{"compound": "BaCaAg2As2", "space_group": "P-3m1", "method": "HSE06 hybrid DFT", "volume [Å3/atom]": 25.0}
{"compound": "SrEr₂S₄", "space_group": "Pnma", "system": "for T = 300 K", "method": "r2SCAN meta-GGA", "median heat-carrier MFP [nm]": 38, "median speed of heat-carrying phonons [km/s]": 2.2, "median lifetime of heat-carrying phonons [ps]": 12}
{"compound": "MgHfRuRh", "space_group": "F4̄3m", "method": "r2SCAN meta-GGA", "ε_2^inter(0.5 eV)": 43, "ε_2^inter(0.75 eV)": 23, "ε_2^inter(1 eV)": 19, "ε_2^inter(1.25 eV)": 16, "ε_2^inter(1.5 eV)": 24, "ε_2^inter(2 eV)": 12}
{"compound": "Sc₃Pd₂Zn(110)", "space_group": "P4/mmm", "system": "4.7 Å thin film", "method": "DFT-LDA", "remark": "doubtful", "density of electronic states g(E) within roughly 0.2 eV on either side of the Fermi level [states/eV per atom]": 0.868}
{"compound": "Nb₂CrMn", "space_group": "P4/mmm", "system": "neutral vacant Cr site, 32-atom cell, chemical potentials of the pure elements", "method": "BLYP", "remark": "doubtful: it includes the strain energy of another functional's geometry", "formation enthalpy [eV]": 0.82}
{"compound": "ZrMo₂O₈", "space_group": "C2/m", "method": "r2SCAN+rVV10", "electron effective mass m* [m_0]": 1.10}
{"compound": "Ba2CaMoO6", "space_group": "I4/m", "method": "r2SCAN+rVV10", "volume [Å3/atom]": 14.6, "experiment": "Ba2CaMoO6 (Fm-3m): volume 14.71 Å³/atom (diffraction)"}
{"compound": "HfTaAg", "space_group": "P4/nmm", "method": "r2SCAN meta-GGA", "unit-cell parameter a [Å]": 3.415, "c-axis length [Å]": 9.684, "mass per unit volume [g cm⁻³]": 13.74, "nearest-neighbor distance averaged over all atoms [Å]": 2.863, "minimum atomic pair distance r_min [Å]": 2.835}
{"compound": "Sn3GeO8", "space_group": "Immm", "method": "HSE06 hybrid DFT", "theoretical band-gap energy [eV]": 2.88}
{"compound": "In₃SbTe₆", "space_group": "P2₁/m", "method": "r2SCAN+rVV10", "mean atoms-in-molecules (AIM) basin volume for In [Å³]": 21.8, "mean atoms-in-molecules (AIM) basin volume for Sb [Å³]": 27.7, "mean atoms-in-molecules (AIM) basin volume for Te [Å³]": 38.8}
{"compound": "LaCoSi", "space_group": "P4/nmm", "method": "SevenNet-0 (machine-learned potential)", "enthalpy of formation [eV/atom]": -0.71}
{"compound": "C5H9Cl5MoNO2", "space_group": "P21", "system": "(001) surface, ending in Cl (out of HCl) over H (out of HCl) and C, from the bulk band edges", "method": "HSE06 hybrid DFT", "surface ionization potential (IP) [eV]": 6.47}